DFT results

Au2AlGaO4 [R-3m], on the lattice of Ag2AlGaO4 by r2SCAN => K0 192 GPa
hexagonal Al1 C1 Pa2 [P63/mmc] by r2SCAN => K0 84 GPa
CuGaAl6 [P4/mmm] by r2SCAN => K0 94 GPa
monoclinic Al11 Mg17 Si1 [Cm] by r2SCAN => K0 54 GPa
monoclinic Cr1 Mg1 O12 P4 [C2/c] by r2SCAN+U => K0 68 GPa
hexagonal Bi1 Hf1 Sb1 Zr1 [P-6m2] by r2SCAN+rVV10 => K0 99 GPa
monoclinic F3 Nb2 O2 [C2/c] by r2SCAN+rVV10 => K0 109 GPa
Lu3O4I [P4/mmm] by r2SCAN => K0 69 GPa
rutile-type MnF2 by r2SCAN => K0 96 GPa; vs experiment: bulk modulus = 88.3 GPa (single crystal, Voigt-Reuss-Hill average of measured single-crystal constants)
monoclinic Pd3 Pt3 Si8 [P2/m] by PET-OMat-S (machine-learned potential) => K0 141 GPa
hexagonal Ge1 N2 V4 Zn1 [P-6m2] by r2SCAN => K0 136 GPa
tetragonal Eu4 Mg1 Sr1 [P4/mmm] by r2SCAN => K0 16 GPa
orthorhombic N4 O1 Ti5 [Immm] by r2SCAN => K0 280 GPa
rhombohedral In6 O13 Ti2 [R-3] by r2SCAN => K0 162 GPa
Nd5As2O10Cl [C2/m] by r2SCAN => K0 100 GPa
orthorhombic Al6 Nb1 Rh2 [Fmmm] by MACE-MPA-0 (machine-learned potential) => K0 150 GPa
tetragonal Bi1 Cu1 O1 S1 [P4/nmm] by r2SCAN => K0 95 GPa
orthorhombic Al1 Ba1 Ga2 Pd2 [Cmcm] by r2SCAN => K0 88 GPa
orthorhombic H2 Li1 N1 O3 S1 [Pca21] by r2SCAN => K0 15 GPa
monoclinic Hf2 Pt2 S2 Se1 Te5 [Cm] by r2SCAN => K0 24 GPa
hexagonal Al1 Cu3 Mg2 [P63/mmc] by r2SCAN => K0 99 GPa
tetragonal Ag2 Au1 Zn1 [I4/mmm] by r2SCAN => K0 115 GPa
TiNbCo5Pt [Pmm2] by PET-OMat-S (machine-learned potential) => K0 192 GPa
La3In2Ga4 [C2/m] by r2SCAN => K0 65 GPa
CsZnGaTe3 [C2/c] by r2SCAN => K0 24 GPa
Cu7Ga [Fm-3m] by r2SCAN => K0 156 GPa
cubic Co3 Mo1 S8 Zn2 [P-43m] by r2SCAN => K0 117 GPa
CaMg8Ga4 [I4/mmm] by r2SCAN => K0 47 GPa
rhombohedral Al1 Ga1 La1 Ni1 [R3m] by r2SCAN => K0 84 GPa
monoclinic La2 Mg1 Mn1 O8 Sr2 [C2/m] by r2SCAN+U => K0 141 GPa
triclinic Hf1 La4 Ni2 O12 Ti1 [P-1] by r2SCAN+U => K0 163 GPa
orthorhombic Al4 Ir1 Ra1 [Pmma] by r2SCAN => K0 60 GPa